Simulation summary

Q: What does PBEsol give for AlB2-type yttrium diboride (YB2)?
A: The αV/3 (300 K) is 5.913 10⁻⁶/K, the Grüneisen constant γ at 300 K is 1.203, the Cp(300 K) is 54.72 J/(mol K) and the S_298.15 is 45.96 J/(mol K).
In the lab, it shows a linear thermal expansion coefficient of 8.5 10⁻⁶/K (along c, 300 to 900 K).

Task: estimate the PBEsol, harmonic result for Tb2MnN3 [Immm].
Answer: vibrational contribution to the entropy at T = 298 K from DFT-PBEsol 130.8 J/(mol K), lowest phonon frequency at cell-doubling q-points (PBEsol, negative if imaginary) 76 1/cm, GGA-PBEsol frequency of the top Gamma-point phonon excluding the LO shift 692 1/cm, mean vibrational frequency calculated with the PBEsol functional 319 1/cm, PBEsol zero-point energy 59.3 meV per atom and ratio of upper to lower edge frequency of the lowest phonon band gap (PBEsol, 1 if no gap) 1.09

Task: estimate the PET-OMAD-S (machine-learned potential) result for Rh2CuAl [P4/mmm].
Answer: wavenumber of the lowest-lying optical phonon at the Brillouin zone centre (negative if imaginary) 96.59 1/cm, αV/3 (300 K) 10.58 10⁻⁶/K, Grüneisen constant γ at 300 K 2.123, Cp(300 K) 93.40 J/(mol K) and S_298.15 116.00 J/(mol K)

Task: estimate the PET-OMAD-S (machine-learned potential) result for ScTiRu2 [P4/mmm].
Answer: αV/3 (300 K) 8.552 10⁻⁶/K, Grüneisen constant γ at 300 K 1.714, Cp(300 K) 93.44 J/(mol K) and S_298.15 115.52 J/(mol K)

Task: estimate the PBEsol, harmonic result for CaZn [Cmcm].
Answer: ratio of upper to lower edge frequency of the lowest phonon band gap (PBEsol, 1 if no gap) 1, PBEsol zero-point energy 22.7 meV per atom, vibrational contribution to the entropy at T = 298 K from DFT-PBEsol 80.2 J/(mol K) and PBEsol harmonic phonon heat capacity CV at 298 K 48.4 J/(mol K)
Measurements on CaZn (Cmcm) find a standard entropy of 66.6 J/(mol K) (δ, 298 K).

Task: estimate the PBE result for rock-salt BaO [Fm-3m].
Answer: αV/3 (300 K) 17.43 10⁻⁶/K, Grüneisen constant γ at 300 K 2.050, Cp(300 K) 48.72 J/(mol K) and S_298.15 75.06 J/(mol K)
In experiments on BaO (Fm-3m), the linear thermal expansion coefficient is 17.8 10⁻⁶/K (B1, 293 to 1148 K), the Grüneisen parameter is 1.56, the heat capacity is 47.3 J/(mol K) (298.15 K) and the standard entropy is 70.2 J/(mol K) (298 K).

Q: What does PBEsol, quasi-harmonic to first order, at constant pressure, with the electrons' part, if any give for LuY2O4Br [Cmcm]?
A: The PBEsol specific heat at constant pressure at 300 K is 167.2 J/(mol K).

Task: estimate the a learned potential, harmonic, on a structure that the potential relaxed and DFT didn't result for RbMn3CrO8 [P-3m1] (element: Rb).
Answer: first phononic band gap edge ratio from a machine-learned interatomic potential (upper/lower, 1 when there is no gap) 1, zero-point vibrational energy (ZPVE) from a machine-learning interatomic potential 75.3 meV per atom, vibrational entropy at 298 K from a machine-learning potential 221 J/(mol K) and Rb-projected average phonon frequency ⟨ω⟩ (ML potential) 65 1/cm

Q: What does PET-OMAD-S (machine-learned potential) give for Heusler TiCu2Al (at 16 GPa)?
A: The wavenumber of the lowest-lying optical phonon at the Brillouin zone centre (negative if imaginary) is 167.6 1/cm, the αV/3 (300 K) is 9.167 10⁻⁶/K, the Grüneisen constant γ at 300 K is 1.822, the Cp(300 K) is 90.64 J/(mol K) and the S_298.15 is 107.88 J/(mol K).

Q: What does PBEsol, quasi-harmonic to first order, at constant pressure, with the electrons' part, if any give for SrMgTl2 [Fm-3m]?
A: The PBEsol specific heat at constant pressure at 300 K is 102.8 J/(mol K).

Q: What does PET-OMAD-S (machine-learned potential) give for D022 NbPd3?
A: The wavenumber of the lowest-lying optical phonon at the Brillouin zone centre (negative if imaginary) is 146.2 1/cm, the αV/3 (300 K) is 10.55 10⁻⁶/K, the basal-plane linear expansion coefficient α⊥ at 300 K is 8.866 10⁻⁶/K, the linear thermal expansion coefficient parallel to the c axis at 300 K is 13.91 10⁻⁶/K, the Grüneisen constant γ at 300 K is 2.500 and the Cp(300 K) is 97.48 J/(mol K).

Task: estimate the PET-OMAD-S (machine-learned potential) result for ordered Mg0.5Zn0.5S0.5Se0.5 [P3m1].
Answer: wavenumber of the lowest-lying optical phonon at the Brillouin zone centre (negative if imaginary) 55.60 1/cm, αV/3 (300 K) 6.782 10⁻⁶/K, basal-plane linear expansion coefficient α⊥ at 300 K 8.160 10⁻⁶/K, linear thermal expansion coefficient parallel to the c axis at 300 K 4.026 10⁻⁶/K, Grüneisen constant γ at 300 K 0.693 and Cp(300 K) 45.86 J/(mol K)